WRu₃ [Pmm2]; DFT (r2SCAN); energy above hull: 40 meV/atom; cohesive energy: 6.73 eV/atom; states at Fermi level: 0.84 per eV per atom; unenhanced Sommerfeld coefficient: 7.96 mJ/(mol K²); density: 14.36 g/cm³; formation energy with spin-orbit coupling: -0.007 eV/atom
kagome FeSn [P6/mmm]; DFT (r2SCAN); energy above hull: 69 meV/atom; cohesive energy: 3.89 eV/atom; states at Fermi level: 0.45 per eV per atom; unenhanced Sommerfeld coefficient: 2.10 mJ/(mol K²); density: 7.89 g/cm³; formation energy with spin-orbit coupling: 0.070 eV/atom
Ta₃V₂W [Cmmm], in the unit cell of Ta₃Nb₂W; PBEsol+DMFT; electronic heat capacity coefficient γ: 27.522 mJ/(mol K²)
Fe2PtAl3 [P4/mmm], +1% uniaxial strain along [100]; PBEsol+DMFT; electronic heat capacity coefficient γ: 18.984 mJ/(mol K²)
Y₂CuSe [Cmcm]; DFT (r2SCAN); energy above hull: 13 meV/atom; cohesive energy: 4.81 eV/atom; states at Fermi level: 0.52 per eV per atom; unenhanced Sommerfeld coefficient: 4.88 mJ/(mol K²); density: 5.78 g/cm³
YMnSn₂ [Pbam]; DFT (r2SCAN); energy above hull: 0.0 meV/atom; cohesive energy: 3.96 eV/atom; states at Fermi level: 0.47 per eV per atom; unenhanced Sommerfeld coefficient: 4.44 mJ/(mol K²); density: 6.83 g/cm³; formation energy with spin-orbit coupling: -0.498 eV/atom
ordered Mg₀.₂₅Zn₀.₇₅O [Pmn2₁]; DFT (r2SCAN); volume at 300 K: 11.91 Å³/atom; density at 300 K: 4.96 g/cm³; static bulk modulus: 143 GPa; bulk modulus at 0 K: 139 GPa; bulk modulus at 300 K: 139 GPa; heat capacity at constant pressure at 300 K: 39.2 J/(mol K)
LaFe6Pt2InSb24 [R-3], element: In; r2SCAN, harmonic; ratio of the lowest phonon gap's upper edge to its lower (1 if there is no gap) by r2SCAN: 1.2; zero-point energy by r2SCAN: 27.6 meV per atom; vibrational entropy at 298 K by r2SCAN: 1251 J/(mol K); mean frequency of In's vibrations by r2SCAN: 40 cm⁻¹; mean force constant of In by r2SCAN: 15 N/m; root-mean-square displacement of In along one axis at 0 K by r2SCAN: 0.0655 Å
Sn₅SbSe₄ [I4/m]; r2SCAN+rVV10; energy above hull: 57 meV/atom; cohesive energy: 3.42 eV/atom; states at Fermi level: 0.31 per eV per atom; unenhanced Sommerfeld coefficient: 7.3 mJ/(mol K²); density: 6.31 g/cm³; formation energy with spin-orbit coupling: -0.320 eV/atom
GeSbTe₃ [P2₁/m]; r2SCAN+rVV10; energy above hull: 41 meV/atom; cohesive energy: 2.94 eV/atom; states at Fermi level: 0.50 per eV per atom; unenhanced Sommerfeld coefficient: 5.90 mJ/(mol K²); density: 6.33 g/cm³; formation energy with spin-orbit coupling: -0.064 eV/atom
Ta2Pd [P4/nmm]; PBEsol+DMFT; electronic heat capacity coefficient γ: 6.048 mJ/(mol K²)
WCoP [P6̄2m]; PBEsol+DMFT; electronic heat capacity coefficient γ: 6.006 mJ/(mol K²)
Ag₃Bi [P6₃/mmc]; DFT (r2SCAN); energy above hull: 81 meV/atom; cohesive energy: 2.64 eV/atom; states at Fermi level: 0.27 per eV per atom; unenhanced Sommerfeld coefficient: 2.56 mJ/(mol K²); density: 10.76 g/cm³; formation energy with spin-orbit coupling: 0.096 eV/atom
Ni₆InGaN [P4/nmm]; PBEsol+DMFT; electronic heat capacity coefficient γ: 12.807 mJ/(mol K²)
Ti₈C₂N₃ [C2/m]; DFT (r2SCAN); energy above hull: 30 meV/atom; cohesive energy: 6.48 eV/atom; states at Fermi level: 0.51 per eV per atom; unenhanced Sommerfeld coefficient: 15.6 mJ/(mol K²); density: 4.84 g/cm³
ordered PdSn₀.₅Ge₀.₅ [P2₁/c]; DFT (r2SCAN); energy above hull: 5 meV/atom; cohesive energy: 4.29 eV/atom; states at Fermi level: 0.30 per eV per atom; unenhanced Sommerfeld coefficient: 1.42 mJ/(mol K²); density: 9.43 g/cm³; formation energy with spin-orbit coupling: -0.451 eV/atom
V₂AlN [P6₃/mmc]; DFT (r2SCAN); cohesive energy: 5.33 eV/atom; states at Fermi level: 0.50 per eV per atom; unenhanced Sommerfeld coefficient: 4.72 mJ/(mol K²); density: 5.08 g/cm³
Mn₈N, (111)-oriented film, thickness of about 8 Å, with substitution of the outermost Mn by Ni; PBEsol+DMFT; electronic heat capacity coefficient γ: 53.046 mJ/(mol K²)
YNi2Ge2 [I4/mmm]; DFT (r2SCAN); isochoric heat capacity (50 K): 35.0 J/(mol K); isochoric heat capacity (100 K): 78.0 J/(mol K); isochoric heat capacity (200 K): 109.0 J/(mol K); isochoric heat capacity (298 K): 117.0 J/(mol K); isochoric heat capacity (600 K): 123.0 J/(mol K); isochoric heat capacity (1000 K): 124.0 J/(mol K)
BiInS₃ [Pnma]; r2SCAN+rVV10; vibrational entropy (50 K): 26.0 J/(mol K); vibrational entropy (100 K): 65.0 J/(mol K); vibrational entropy (200 K): 129.0 J/(mol K); vibrational entropy (298 K): 173.5 J/(mol K); vibrational entropy (600 K): 257.5 J/(mol K); vibrational entropy (1000 K): 320.5 J/(mol K)
MnNiSi [Pnma]; DFT (r2SCAN); vibrational entropy (50 K): 2.7 J/(mol K); vibrational entropy (100 K): 15.9 J/(mol K); vibrational entropy (200 K): 46.8 J/(mol K); vibrational entropy (298 K): 71.1 J/(mol K); vibrational entropy (600 K): 119.7 J/(mol K); vibrational entropy (1000 K): 156.9 J/(mol K)
Ta₂NbGe₆ [C222]; PBEsol+DMFT; electronic heat capacity coefficient γ: 9.981 mJ/(mol K²)
Ca₃RhGe₃ [Cmcm]; DFT (r2SCAN); energy above hull: 61 meV/atom; cohesive energy: 4.06 eV/atom; states at Fermi level: 0.49 per eV per atom; unenhanced Sommerfeld coefficient: 8.12 mJ/(mol K²); density: 4.76 g/cm³
Fr₂CuBrCl₃ [I4mm]; r2SCAN+rVV10; energy above hull: 35 meV/atom; states at Fermi level: 0.12 per eV per atom; unenhanced Sommerfeld coefficient: 1.96 mJ/(mol K²); density: 5.20 g/cm³; formation energy with spin-orbit coupling: -1.572 eV/atom
CuAg₇ [P4/mmm]; DFT (r2SCAN); energy above hull: 32 meV/atom; cohesive energy: 2.97 eV/atom; states at Fermi level: 0.26 per eV per atom; unenhanced Sommerfeld coefficient: 4.96 mJ/(mol K²); density: 10.26 g/cm³
ScS [P63/mmc], spin-orbit: if heavy; r2SCAN with the coupling to phonons; Sommerfeld coefficient γ in r2SCAN, with any correction for spin-orbit coupling: 3.44 mJ/(mol K²) [measured: ScS (Fm-3m): Sommerfeld coefficient = 5.16 mJ/(mol K²) (below 9 K, from the specific heat, on a polycrystal)]
ZrVS₂Se₂ [P6̄m2]; PBEsol+DMFT; electronic heat capacity coefficient γ: 22.020 mJ/(mol K²)
TiRh₅Ga₄ [P4/mmm]; DFT (r2SCAN); energy above hull: 55 meV/atom; cohesive energy: 5.09 eV/atom; states at Fermi level: 0.38 per eV per atom; unenhanced Sommerfeld coefficient: 8.9 mJ/(mol K²); density: 10.14 g/cm³
WMo [Cmmm]; r2SCAN, harmonic, at constant volume; harmonic heat capacity at 298 K by r2SCAN: 46.6 J/(mol K)
LaCr₂Al₂₀ [Fd3̄m]; DFT (r2SCAN); vibrational entropy (50 K): 30 J/(mol K); vibrational entropy (100 K): 143 J/(mol K); vibrational entropy (200 K): 393 J/(mol K); vibrational entropy (298 K): 586 J/(mol K); vibrational entropy (600 K): 964 J/(mol K); vibrational entropy (1000 K): 1251 J/(mol K)
Ba2YF7 [P21/c]; DFT (r2SCAN); isochoric heat capacity (50 K): 56 J/(mol K); isochoric heat capacity (100 K): 129 J/(mol K); isochoric heat capacity (200 K): 200 J/(mol K); isochoric heat capacity (298 K): 225 J/(mol K); isochoric heat capacity (600 K): 243 J/(mol K); isochoric heat capacity (1000 K): 247 J/(mol K)
Na₂PdSe₂ [Cmc2₁]; DFT (r2SCAN); vibrational entropy (50 K): 23.5 J/(mol K); vibrational entropy (100 K): 70.5 J/(mol K); vibrational entropy (200 K): 142.0 J/(mol K); vibrational entropy (298 K): 188.5 J/(mol K); vibrational entropy (600 K): 274.0 J/(mol K); vibrational entropy (1000 K): 337.0 J/(mol K)